{"formula": "Fm-3m TaN(100) on Pnma YF3(010), fit 2", "xc": "r²SCAN+rVV10", "shortest interatomic distance across the interface [Å]": 2.16, "interface dipole barrier [eV]": -0.0147}
{"formula": "C3H8ON2", "sg": "P21212", "xc": "HSE06", "theoretical VBM–CBM gap [eV]": 6.2}
{"formula": "Sr2Ru3O8", "sg": "C2/m", "case": "(31-1) surface plane, O termination above O and Ru, from the bulk band edges", "xc": "HSE06", "surface EA [eV]": 3.6}
{"formula": "YMg(100) on top of cubic ZnS(100), coincidence cell 2", "xc": "r²SCAN+rVV10", "remark": "this method failed a lab check: work of separation", "work of separation [J m-2]": 3.35}
{"formula": "CuCrTiSe4", "sg": "Imma", "xc": "r²SCAN", "stiffness coefficient c44 [GPa]": 36.6, "stiffness coefficient c55 [GPa]": 34.2, "stiffness coefficient c66 [GPa]": 27.1}
{"formula": "Sc2AuAl", "sg": "P4/mmm", "xc": "r²SCAN", "zz component of the Sc electric-field-gradient tensor in its principal axis system [×10²¹ V/m²]": 0.31, "Sc-site field-gradient asymmetry parameter": 0.00, "unsigned quadrupole coupling constant (QCC) of Sc [MHz]": 1.63, "Sc NQR frequency ν_NQR (highest line) [MHz]": 0.350, "zz component of the Al electric-field-gradient tensor in its principal axis system [×10²¹ V/m²]": -1.30, "Al-site field-gradient asymmetry parameter": 0.00}
{"formula": "CdTi2Te4", "sg": "Fd-3m", "xc": "r²SCAN", "V/N [Å3/atom]": 30}
{"formula": "La2ScSb3", "sg": "C2/m", "xc": "HSE06", "theoretical VBM–CBM gap [eV]": 0.0}
{"formula": "BaSrCaAs2", "sg": "Cmc21", "xc": "PET-OMAD-S+D3(BJ) (machine-learned potential)", "remark": "doubtful: it relaxed to a cell whose proportions differ from the given one's by over 8%; without LO-TO splitting", "highest phonon wavenumber at q = 0 (without LO–TO splitting) [1/cm]": 253}
{"formula": "Sr2SeO5", "sg": "I4mm", "xc": "r²SCAN", "distance to the convex hull [meV per atom]": 89, "energy of cohesion [eV/atom]": 4.60, "density [g/cm3]": 4.67}
{"formula": "MgHgGe2P4", "sg": "I-4", "case": "-2.4% uniaxial strain along [001]", "xc": "TM", "hole conductivity effective mass (directional harmonic mean) [mₑ]": 0.299, "E(ε) − E(0) [meV per atom]": 2.636, "applied uniaxial stress (σ > 0 for tension) [GPa]": -1.111}
{"formula": "beta-ThSi2", "xc": "RPBE", "V/N [Å3/atom]": 21, "measured": "volume 19.35 Å³/atom (diffraction)"}
{"formula": "Ba2AuP", "sg": "R-3m", "case": "(11-20) surface, 9.3 Å film", "xc": "HSE06", "theoretical VBM–CBM gap [eV]": 1.1}
{"formula": "SrCaPt6In4", "sg": "P6/mmm", "xc": "WC", "remark": "doubtful: it includes the strain energy of another functional's geometry", "enthalpy of formation [eV/atom]": -0.6}
{"formula": "Sc2MgAg2Au2In", "sg": "P-4m2", "xc": "r²SCAN", "remark": "metallic, and in good metals electrons carry most of the heat", "B/G": 3.06, "longitudinal sound velocity v_L [km/s]": 3.93, "v_t [km/s]": 1.88, "mean sound velocity v_m [km/s]": 2.11, "Debye temperature θ_D [K]": 236, "minimum lattice thermal conductivity [W/mK]": 0.61}
{"formula": "TaMo3W4B4", "sg": "Amm2", "xc": "r²SCAN", "enthalpy of formation [eV/atom]": -0.4}
{"formula": "HoGa", "sg": "Cmcm", "xc": "r²SCAN", "ħω_p (intraband, unscreened) [eV]": 3.30, "smallest principal Drude plasma energy ħω_p [eV]": 2.68, "lowest volume plasmon energy E_p [eV]": 13.73, "solar-weighted absorptance of an optically thick sample [%]": 51, "light transmittance τ_v of a 10 nm layer [%]": 33, "width of the hyperbolic region [eV]": 0.00}
{"formula": "Mn3OF5", "sg": "P2/m", "xc": "r²SCAN+U", "mean Bader charge on manganese atoms [e]": 1.74, "mean Bader charge on oxygen atoms [e]": -1.16, "mean Bader charge on fluorine atoms [e]": -0.81}
{"formula": "Sr2GaTiO6", "sg": "Fm-3m", "xc": "HSE06", "magnitude of the largest O magnetic moment within atomic spheres [μ_B]": 0.18}
{"formula": "YMnNiP2", "sg": "I-4m2", "xc": "r²SCAN", "V/N [Å3/atom]": 15}
{"formula": "BaLa2MnS5", "sg": "I4/mcm", "case": "spins ferromagnetic", "xc": "r²SCAN", "magnetization M [μB/atom]": 0.6}
{"formula": "La6MgSn2S14", "sg": "P3", "xc": "r²SCAN", "bulk modulus K [GPa]": 59}
{"formula": "LiYS2", "sg": "R3m", "xc": "PET-OMat-S (machine-learned potential)", "lowest ω_opt(Γ) (< 0 if imaginary) [1/cm]": 105.1}
{"formula": "kagome FeSn", "sg": "P6/mmm", "case": "(0001) surface, ending in half a plane of Sn over Fe3Sn", "xc": "r²SCAN", "tensile surface stress τ averaged over in-plane directions [N/m]": 2.4}
{"formula": "Na2Sn2O3", "sg": "I213", "xc": "r²SCAN+rVV10", "magnetization M [μB/atom]": 0.0}
{"formula": "DyCoSi2", "sg": "Cmcm", "xc": "r²SCAN", "g(E_F) [per eV per atom]": 0.44}
{"formula": "TiRhBi", "sg": "F-43m", "xc": "LDA", "lowest ω_opt(Γ) (< 0 if imaginary) [1/cm]": 185.0}
{"formula": "Ba12Ga7O", "sg": "R-3", "xc": "r²SCAN", "g(E_F) [per eV per atom]": 0.35}
{"formula": "Mg2Pd2Si3", "sg": "C2/m", "xc": "r²SCAN", "Pd 4d projected DOS at the Fermi level (states/eV per Pd atom)": 0.17, "Si 3p projected DOS at the Fermi level (states/eV per Si atom)": 0.33}
{"formula": "Sn(SeO3)2", "sg": "P21/c", "xc": "r²SCAN", "wavenumber ν̃ of the most intense IR line [1/cm]": 716, "intensity of the strongest IR band [km/mol]": 1599, "ΣI_IR [km/mol]": 6026, "highest LO frequency of the IR-active modes [1/cm]": 895}
{"formula": "Tl2Hg2NiCl8", "sg": "P-1", "xc": "r²SCAN+U+rVV10", "Bader volume averaged over Tl sites [Å³]": 28.8, "Bader volume averaged over Hg sites [Å³]": 22.4, "Bader volume averaged over Ni sites [Å³]": 11.8, "Bader volume averaged over Cl sites [Å³]": 28.0}
{"formula": "CsGdS4", "sg": "P4/nbm", "xc": "HSE06", "theoretical direct band gap [eV]": 2.31}